compound, symmetry, case, method, result, lab value
hexagonal Y2Ir12Si7, P-6, -, DFT (r2SCAN), formation energy -0.91 eV/atom, -
trigonal SrZnVF6, P312, -, r2SCAN+U, square root of the c-axis mean-square displacement (MSD) of Sr at 298 K 0.085 Å; 298 K rms displacement ⟨u_⊥c²⟩^(1/2) of strontium atoms 0.103 Å; square root of the c-axis mean-square displacement (MSD) of Zn at 298 K 0.113 Å; 298 K rms displacement ⟨u_⊥c²⟩^(1/2) of zinc atoms 0.093 Å; square root of the c-axis mean-square displacement (MSD) of V at 298 K 0.105 Å; 298 K rms displacement ⟨u_⊥c²⟩^(1/2) of vanadium atoms 0.088 Å, -
SbN9, R-3, at 2 GPa, PET-OMAD-S+D3(BJ) (machine-learned potential), cell volume per atom 12.2 Å³/atom, -
K2Li4UO6, P-3m1, -, hybrid DFT (HSE06), cell volume per atom 13.6 Å³/atom, volume 13.64 Å³/atom (diffraction)